Computed values

Within r2SCAN+rVV10, CdHF (Fmmm) is found to have an energy above hull (E_hull) of 86 meV atom⁻¹, a cohesive energy of the solid of 2.70 eV per atom and a crystal density of 5.32 g/cm^3.
rhombohedral MnPSe3 (R-3, No. 148) was studied in optB86b-vdW, where its atomic volume equals 23 Å3/atom.
As-site C (C_As) in WZ AsGa (optimal growth conditions for forming the defect) was studied in r2SCAN with HSE06 band edges, where its defect formation energy E^f for a mid-gap Fermi level equals 1.43 eV.
cubic Sc3ZrSe4 (scandium zirconium selenide) (Pm-3m, No. 221) was studied in r2SCAN, where its atomic volume equals 20 Å3/atom.
the crystalline Ni3W–a-ZrO2 interface, with 2 O/nm² at the interface was studied in r2SCAN (remark: a learned potential made the glass), where its work function Φ of the detached electrode equals 5.514 eV and its unrelaxed interfacial separation energy per unit area equals 2.887 J/m².
monoclinic Na2MgHfS4 (sodium magnesium hafnium sulfide) (P2/m, No. 10) was studied in r2SCAN, where its hole effective mass along the b axis equals 0.67 mₑ, its hole effective mass along a equals 1.1 mₑ and its hole effective mass m_h* normal to the (001) plane equals 6.6 mₑ.
Within r2SCAN+rVV10, monoclinic C7HClKNO4 (P21/c, No. 14) is found to have an average Bader charge of K of 0.90 e, an average Bader charge of C of 0.68 e, an average Bader charge of O of -1.20 e, an average Bader charge of N of -1.32 e, an average Bader charge of H of 0.67 e and an average Bader charge of Cl of -0.20 e.
Within r2SCAN+U, monoclinic Ac3Cu2RuO9 (actinium copper ruthenium oxide) (C2/m, No. 12) is found to have a n(Ru 4d) per atom summed over filled states of 5.5, an occupied Ru 4d band center relative to the Fermi level of -5.46 eV, a n(O 2p) per atom summed over filled states of 4.8 and an occupied O 2p band center relative to the Fermi level of -3.91 eV.
cubic Ca6MnO8 (calcium manganese oxide) (Fm-3m, No. 225) was studied in r2SCAN+U, where its gravimetric heat capacity at constant volume (298 K) equals 0.713 kJ/(kg K).
Within r2SCAN, Ca2Cu2Si (C2/c) is found to have a L* (CIELAB colour) of 81, an a* coordinate in CIELAB color space of 0.00, a CIELAB b* (+ yellow, − blue) of 5 and a CIELAB chroma of 5.
The (010) surface of RbNa3Hg4 (Pmma) was studied in r2SCAN, where its workfunction equals 1.8 eV.
orthorhombic KAuSe (potassium gold selenide) (Cmcm, No. 63) was studied in r2SCAN, where its atomic volume equals 30 Å3/atom. Experimentally, KAuSe (Cmcm) has a volume of 29.27 Å³/atom (diffraction).
Within HSE06, orthorhombic MnFe4Si3 (manganese iron silicide) (Amm2, No. 38) is found to have a calculated energy band gap of 0.0 eV.
Within r2SCAN+U+rVV10, triclinic As2CuF12 (P-1, No. 2) is found to have a n(F 2p) per atom summed over filled states of 5.5 and a fluorine 2p band centre (filled states only, valence band top at zero) of -2.35 eV.
Within r2SCAN+rVV10, orthorhombic CdMg2Se2Te (Cmc21, No. 36) is found to have an energy above hull (E_hull) of 57 meV atom⁻¹, a cohesive energy of the solid of 3.24 eV per atom, a crystal density of 4.28 g/cm^3 and a SOC-corrected formation energy of -1.093 eV per atom.
Within HSE06 + spin-orbit coupling, free carriers (electrons) in monoclinic F8Ge2Hf (C2/m, No. 12) is found to have an absolute Seebeck coefficient S(T = 300 K) at doping level N = 1e+18 cm⁻³ of -642 μV/K, an absolute Seebeck coefficient S(T = 300 K) at doping level N = 1e+19 cm⁻³ of -444 μV/K, an absolute Seebeck coefficient S(T = 300 K) at doping level N = 1e+20 cm⁻³ of -249 μV/K and an absolute Seebeck coefficient S(T = 300 K) at doping level N = 1e+21 cm⁻³ of -72 μV/K.
Te-site P (P_Te) (site 2 of 3) in monoclinic ordered Sb2Se1.5Te1.5 (Cm, No. 8) (on 1 of 9 sublattice sites) was studied in r2SCAN+D3(BJ), where its energy of substitution equals 1.0 eV.
Within r2SCAN, Zr10Ge6C (P-31m) is found to have a formation energy of -0.9 eV per atom.
Within r2SCAN, orthorhombic NbWMo4 intermetallic (Cmmm, No. 65) is found to have a n(Nb 4d) per atom summed over filled states of 4.2, an occupied Nb 4d band center relative to the Fermi level of -2.65 eV, a n(W 5d) per atom summed over filled states of 4.8, an occupied W 5d band center relative to the Fermi level of -2.83 eV, a n(Mo 4d) per atom summed over filled states of 5.2 and an occupied Mo 4d band center relative to the Fermi level of -2.74 eV.
MnNpSe3 (Cmcm) was studied in r2SCAN, where its shortest Mn–Se distance equals 2.55 Å and its shortest Np–Se distance equals 2.85 Å.
tetragonal ZrRh2Pd intermetallic (P4/mmm, No. 123) was studied in r2SCAN, where its unscreened free-electron (Drude) plasma energy equals 5.42 eV, its smallest principal Drude plasma energy ħω_p equals 5.25 eV, its energy of the lowest plasmon mode equals 9.72 eV, its solar absorptance of an opaque sample equals 41 %, its VLT (10 nm film) equals 17 % and its hyperbolic bandwidth equals 0.00 eV.
monoclinic Ta2Te3 (tantalum telluride) (C2/m, No. 12) was studied in r2SCAN+D3, where its atomic volume equals 26 Å3/atom. In experiments on it, the volume is 25.83 Å³/atom (diffraction).
Within PET-OMat-S (machine-learned potential), filled β-cristobalite-type CsN2Ta is found to have a VRH shear modulus G of 29.92 GPa, a Young's modulus (Voigt–Reuss–Hill average) of 81.77 GPa, an elastic modulus C11 of 127.8 GPa, an elastic modulus C12 of 89.25 GPa, an elastic modulus C44 of 40.16 GPa and a Poisson's ratio (Voigt–Reuss–Hill average) of 0.366.
Within r2SCAN, Ni5PtAl6 (Cmmm) is found to have an unscreened free-electron (Drude) plasma energy of 6.30 eV, a smallest principal Drude plasma energy ħω_p of 6.18 eV, an energy of the lowest plasmon mode of 19.33 eV, a solar absorptance of an opaque sample of 37 %, a VLT (10 nm film) of 40 % and a hyperbolic bandwidth of 0.00 eV.
Sr4Zn3F14 (P-62m) was studied in r2SCAN, where its ordinary refractive index equals 1.528 and its refractive index for light polarized along the c axis equals 1.523.
A (0001) slab of trigonal W35C37 (tungsten carbide) (P3m1, No. 156) was studied in r2SCAN, where its E_surf equals 3.9 J/m².
orthorhombic Ba2InGe (barium indium germanide) (Amm2, No. 38) was studied in r2SCAN, where its Ba 5d PDOS at E_F (states/eV/Ba atom) equals 0.44, its In 5s PDOS at E_F (states/eV/In atom) equals 0.014, its In 5p PDOS at E_F (states/eV/In atom) equals 0.62, its Ge 4s PDOS at E_F (states/eV/Ge atom) equals 0.003 and its Ge 4p PDOS at E_F (states/eV/Ge atom) equals 0.17.
Within r2SCAN, trigonal AsAuSb (P3m1, No. 156) is found to have a minimum optical phonon frequency ω_min at the Γ point (imaginary modes negative) of 85.04 cm⁻¹.
B2 BeCo was studied in r2SCAN, where its intensity reflection coefficient at 450 nm equals 52 %, its intensity reflection coefficient at 550 nm equals 54 %, its intensity reflection coefficient at 633 nm equals 51 % and its intensity reflection coefficient at 650 nm equals 51 %.
Within r2SCAN, rhombohedral MnAlCr2Se6 (manganese aluminum chromium selenide) (R3, No. 146) is found to have a formation energy of -0.8 eV per atom.
monoclinic YCuS2 (yttrium copper sulfide) (P2/m, No. 10) was studied in r2SCAN, where its electron effective mass m_n* (density of states) equals 0.50 mₑ, its 300 K effective density of conduction-band states N_C equals 8.8e+18 cm^-3, its energy separation to the next conduction band equals 0.50 eV, its valence-band hole effective mass equals 1.0 mₑ, its density-of-states mass m_d* for holes equals 1.2 mₑ and its N_v at room temperature equals 3.2e+19 cm^-3.
Within PBEsol, neutral Pb on the Sc site (Pb_Sc) in monoclinic ScRuPb2O6 (scandium ruthenium lead oxide) (P21/c, No. 14) (40 atoms/cell) (remark: not the ground state) is found to have an average displacement of first-nearest-neighbor atoms away from the defect site of 0.115 Å and a maximum host-atom displacement of 0.285 Å.